First-principles data

compound & space group & theory & volume [Å^3/atom] & experiment \\
\hline
ZnLi2O2 & P4_2/nmc & HSE & 10 & - \\
CdO & Fm-3m & rVV10 & 14 & volume = 12.95 Å³/atom (diffraction) \\
SnK2I6 & I4/m & r2SCAN+rVV10 & 40 & - \\
Be4Pt8Ca & I4/mmm & GGA-PBE & 14 & - \\
MnCaSr3O5 & C2/m & r2SCAN+U & 15 & - \\
Ir2Sr & P6_3/mmc & r²SCAN & 19 & - \\
MnSrN2 & P2_1 & r²SCAN & 14 & - \\
CaThP2O8 & Pc & r²SCAN & 12 & - \\